DFT results

HSE06 run on TlCe2Se6 [Immm] finished: calculated E_gap = 0.00 eV
HSE06 run on YbSiN2 [P2_1/c] finished: calculated E_gap = 2.76 eV
rev-vdW-DF2 run on VIr2Zn [P4/mmm], (110) face, 7.9 Å film finished: calculated E_gap = 0.00 eV
DD-r²SCANH run on AgInCl4 [I-4], at 3 GPa finished: calculated E_gap = 5.13 eV
r²SCAN+U run on CrTaO4 [Pbcn] finished: calculated E_gap = 2.61 eV [observed: CrTaO4 (alloy, P42/mnm): band gap 2.82 eV (UV-vis diffuse reflectance)]
PBE0 run on Al3Ga2NP4 [P1] finished: calculated E_gap = 2.98 eV
HSE06 run on Ca2PdAu, (110) thin film, about 10 Å thick finished: calculated E_gap = 0.00 eV
HSE06 run on YSc2Se4 [Cmcm] finished: calculated E_gap = 0.00 eV